DFT results

compound  symmetry  system  theory  remark  result  expt.
Ho2ZrS5  Pnma, orthorhombic  -  r2SCAN shifted to the HSE06 gap  -  refractive index at 589 nm (along a) 3.03; refractive index at 589 nm (along b) 3.13; refractive index at 589 nm (along c) 3.03  -
Ti2Au6In  C2/m  -  DFT-r2SCAN  -  electrons per atom (filled shells, Ti 3d) 2.9; band centre from the Fermi level (filled shells, Ti 3d) -2.21 eV; electrons per atom (filled shells, Au 5d) 9.6; band centre from the Fermi level (filled shells, Au 5d) -5.23 eV; electrons per atom (filled shells, In 5s) 1.3; band centre from the Fermi level (filled shells, In 5s) -6.81 eV  -
TaNb6Rh  Amm2, orthorhombic  -  DFT-r2SCAN  -  reflectance (450 nm) 58 %; reflectance (550 nm) 65 %; reflectance (633 nm) 66 %; reflectance (650 nm) 66 %  -
delta-tungsten mononitride  -  -  CHGNet 0.3.0 (machine-learned potential)  -  volume 10.4 Å³ per atom  volume 10.23 Å³/atom (diffraction)
rhombohedral copper(I) ferrite  -  -  r2SCAN+U  -  mean Bader basin volume (Cu) 14.7 Å³; mean Bader basin volume (Fe) 7.6 Å³; mean Bader basin volume (O) 11.7 Å³  -
Ba2TeS  P6_3/mmc, hexagonal  600 K  r2SCAN+rVV10  -  lattice thermal conductivity within one 100 nm grain (a) 0.99 W/(m K); lattice thermal conductivity within one 100 nm grain (b) 0.99 W/(m K); lattice thermal conductivity within one 100 nm grain (c) 1.1 W/(m K)  -
Rb2InBiBr6  R3  -  DFT-PBEsol  -  energy of formation -1.28 eV per atom  -
potassium hexahydridosilicate  Fm-3m, cubic  -  r2SCAN+D3(BJ)  -  volume 12.3 Å³ per atom  -
La2Ag4Zn3  Fmmm, orthorhombic  -  DFT-r2SCAN  -  field gradient Vzz (La) -2.32 ×10²¹ V/m²; field gradient's asymmetry (La) 0.70; quadrupole coupling size (La) 11.5 MHz; highest NQR line (La) 2.34 MHz; field gradient Vzz (Ag) -4.59 ×10²¹ V/m²; field gradient's asymmetry (Ag) 0.41  -
Nb10Si7  P-31m, trigonal  -  DFT-r2SCAN  -  absorption of a small sphere in water (400 to 700 nm) 13 μm²/μm³; absorption of a small sphere in water (700 to 1350 nm) 4.4 μm²/μm³  -
Y2IrNi3  R-3m  -  HISS  -  calculated band gap 0.00 eV  -
Cd3PbTe4  Pm-3m  -  DFT-PBEsol  -  bulk modulus 53 GPa  -
Sr2Mo2O5N  Pmmm, orthorhombic  -  r2SCAN+U  -  quadrupole coupling size (N) 1.95 MHz; highest NQR line (N) 1.49 MHz  -
Sr5Al6  P-6m2, hexagonal  -  DFT-r2SCAN  -  energy of formation -0.26 eV per atom  -
NiMoO3  R-3, rhombohedral  +2% equibiaxial strain in (0001), other strain components zero  PET-OMat-S (machine-learned potential)  doubtful: it relaxed to a cell whose proportions differ from the given one's by over 8%  energy relative to the unstrained cell 10.48 meV/atom; mean in-plane stress, positive in tension 7.192 GPa  -
LaCrAsO6  Cc, monoclinic  -  r2SCAN+U  -  largest atomic moment 1.67 μB; magnetisation 0.00 T; lead of parallel spins over the best other order -2 meV per magnetic atom  -
tellurium replacing germanium at the interface between NiGe(010) and Ge(001)  -  1.55×10¹⁴/cm²  DFT-r2SCAN  a lone dopant may differ; an idealized interface; this method failed its lab check  energy relative to the main interface site (in place of Ge, in the interior of Ge) 1.34 eV; energy relative to the main interface site (in place of Ge, in the seventh atomic layer of Ge) 1.32 eV; energy relative to the main interface site (in place of Ge, in the third atomic layer of Ge) 0.53 eV; energy relative to the main interface site (in place of Ge, in the second atomic layer of Ge) 0.00 eV; energy relative to the main interface site (in place of Ge, in the first atomic layer of Ge) 0.08 eV; energy relative to the main interface site (in place of Ge, in the second atomic layer of NiGe) 0.25 eV  -
SrCaPCl  P3m1, trigonal  -  r2SCAN+rVV10  -  nearest neighbours (Ca–Cl) 2.75 Å; nearest neighbours (Ca–P) 2.81 Å; nearest neighbours (Sr–P) 3.05 Å  -
calcium hafnium oxide  I4/mcm, tetragonal  -  DFT-r2SCAN  -  mean Bader basin volume (Ca) 12.6 Å³; mean Bader basin volume (Hf) 9.6 Å³; mean Bader basin volume (O) 14.2 Å³  -
CrB2  R-3m  -  DFT-r2SCAN  the magnetic order is undecided  net moment 0.00 μB per atom  -
La6AlSn  P4/mmm, tetragonal  -  DFT-r2SCAN  -  sizes of spin moments (with spin-orbit coupling, La) 0.28 μB; net spin moment (with spin-orbit coupling) 2.65 μB per formula unit  -
P-43m Cu3TaS4(110) on R-3c Ga2O3(01-12)  -  -  r2SCAN+rVV10  -  work of separation 0.70 J/m²; shortest distance across 1.92 Å; interface dipole 1.16 eV  -
Hf2WAu  P4/mmm, tetragonal  -  DFT-r2SCAN  -  permittivity at 633 nm (ε1) 3.1; permittivity at 633 nm (ε2) 15  -
Y4PtSe2S  P2/m, monoclinic  -  DFT-r2SCAN  -  states at the Fermi level per eV per atom of its element (Y 4d) 0.75; states at the Fermi level per eV per atom of its element (Pt 5d) 0.11; states at the Fermi level per eV per atom of its element (Se 4p) 0.093; states at the Fermi level per eV per atom of its element (S 3p) 0.049  -